Simulation summary

r²SCAN+rVV10 gives C4H8Cl2O2Sn in P21/c an energy separation between the two highest valence bands of 0.00 eV.
r2SCAN predicts that AgBiSn2S4 in P2/m has an absorptance averaged over the solar spectrum in the opaque limit of 49 %, a T_lum (film thickness 10 nm) of 18 %, a spectral extent of optical hyperbolicity of 0.00 eV and a mean imaginary part of the interband dielectric function from 800 to 2500 nm of 15.
HSEsol gives NbS in Fm-3m an average DOS within approximately ±0.2 eV of the Fermi level of 0.784 states/eV per atom and an average Fermi velocity of 8.061 10⁵ m/s.
vdW-DF2 predicts that a Ta2NbGe2(100) slab in P4/mbm (3.4 Å film) has an electron work function of 4.73 eV.
PBEsol predicts that Ba2MgCd3Sb4 in C222 has a heat of formation of -0.58 eV per atom.
PET-OMat-S (machine-learned potential) gives PtZn2Cu4 in R3m a Hill shear modulus of 37.87 GPa, a Hill-averaged Young's modulus of 103.4 GPa, an elastic constant C11 of 194.2 GPa, an elastic constant C12 of 101.0 GPa, an elastic constant C13 of 93.14 GPa and an elastic constant C33 of 191.6 GPa.
r2SCAN gives perovskite europium titanium oxide in Pm-3m an absorptance averaged over the solar spectrum in the opaque limit of 80 %, a T_lum (film thickness 10 nm) of 90 % and a mean imaginary part of the interband dielectric function from 800 to 2500 nm of 8.7.
r2SCAN predicts that Au4Sn5Bi in Immm has a first-neighbor distance r(Au–Sn) of 2.74 Å and a first-neighbor distance r(Au–Bi) of 2.93 Å.
r²SCAN+rVV10 gives CsP7 in Pbcm (at 300 K) a median heat-carrier speed in the most thermally conductive direction of 1.3 km/s and a median τ of heat-carrying phonons along the κ_max direction of 4.1 ps.
PBE0 predicts that Ba2Ca(BO3)2 in C2/m has a net magnetization of 0.00 Bohr magnetons per atom.
r2SCAN gives chromium mononitride in P63/mmc a K_0 of 265 GPa. In the lab, CrN (Pnma) shows a bulk modulus of 262 GPa (powder, 295 K, synchrotron XRD in a diamond-anvil cell).
r²SCAN with HSE06 band edges predicts that a V_O center in N-niobia in C2/m (site 4i at 0.3 0 0.78) (remark: further charges may be stable; By its imaginary polar vibration the perfect crystal would distort at 0 K, and these numbers are for the undistorted form) has a spectral width of the emission at T = 300 K (h⁺ capture, initial q = +1) of 0.68 eV.